Computed values

* cubic Laves phase Ir2Zr: r²SCAN density 15.69 g/cm³, energy above competing phases 117 meV/atom, cohesive energy 7.39 eV/atom, states at Fermi level 0.88 per eV per atom
* Zr4CN (Cmmm), (010) surface, 11.5 Å film: GGA-PBE (remark: doubtful: it includes the strain energy of another functional's geometry) surface energy 1.87 J/m2
* MgS (P63mc): r²SCAN (remark: without LO-TO splitting) highest zone-center phonon frequency 402 cm-1; vs experiment: MgS (Fm-3m): highest zone-centre phonon = 240 cm⁻¹ (infrared spectroscopy)
* NiLi3O3 (P312, #149): r²SCAN largest atomic moment 1.55 μB, magnetisation 0.00 T, lead of parallel spins over the best other order -4 meV per magnetic atom
* InRh2Zr2 (P4/mbm, #127): GGA-PBE net magnetic moment 0.00 μB/atom
* AgAuI2 (I-42d): r²SCAN+rVV10, averaged at 300 K mean hole mass 0.72 mₑ
* alpha-beryllium sulfate: DFT-LDA volume 11.3 Å³/atom; vs experiment: volume = 11.59 Å³/atom (diffraction)
* NiLi2RbF6 (P-1, #2): r²SCAN+U (remark: the magnetic order is undecided) net magnetic moment 0.10 μB/atom
* FeNaP (P4/nmm, #129): r²SCAN formation energy -0.49 eV/atom
* wurtzite cadmium selenide, under 1 GPa pressure: GGA-PBEsol mean electron effective mass 0.06 m_e; vs experiment: CdSe (wurtzite, P63mc) at ambient pressure: electron mass = 0.13 m_e (300 K)
* TaP (I41md), at 2 GPa: GGA-PBEsol bulk modulus 228 GPa; vs experiment: TaP (I41md) at ambient pressure: bulk modulus = 225 GPa (synchrotron XRD in a diamond anvil cell)
* ZnCu2B2S5 (P1, #1): HSE calculated band gap 2.80 eV
* Ba3Sn2Te2 (R-3m): vdW-DF3-opt2 formation energy -1.32 eV/atom
* CoVAs (Pnma, #62), double counting: fixed, kelvin: 600: PBEsol+DMFT at 600 K with a fixed double counting, paramagnetic paramagnet's gap by DMFT 0.0 eV, mass enhancement by DMFT 1.9, electronic heat capacity coefficient γ by DMFT, per formula unit 18.6 mJ/(mol K²), paramagnet's largest lasting local moment along one axis by DMFT 0.9 μB, largest instantaneous local moment along one axis by DMFT 2.09 μB
* RbO3F (R3m, #160): rSCAN calculated smallest direct gap 2.774 eV
* CoV2O5F2 (Pnc2): r²SCAN+U net magnetic moment 0.00 μB/atom
* NdLiSe2 (R-3m, #166): HSE (remark: 4f levels left out) calculated least direct gap 3.09 eV
* KBr3 (potassium tribromide) (Pa-3, #205): r²SCAN+rVV10 density 3.48 g/cm³, cohesive energy 2.36 eV/atom
* Cr2CsF6 (I41/amd, #141): r²SCAN+U formation energy -2.98 eV/atom
* GaBP2 (P3m1, #156), (0001) in-plane biaxial strain of +2%: GW (G₀W₀@PBE) calculated band gap 1.22 eV
* β-tin selenide (Cmcm, #63): HSE06 with spin-orbit coupling calculated band gap 0.53 eV; vs experiment: SnSe (orthorhombic, Pnma): band gap = 0.9 eV
* Si2OI2 (C2/m, #12): r²SCAN+D4, averaged at 300 K mean hole mass 0.37 mₑ
* Y4Pt3Si (Pmn21): r²SCAN root-mean-square Fermi velocity 2.09 10⁵ m/s
* BaLi2S2 (I4/mmm, #139): r²SCAN+rVV10 net magnetic moment 0.00 μB/atom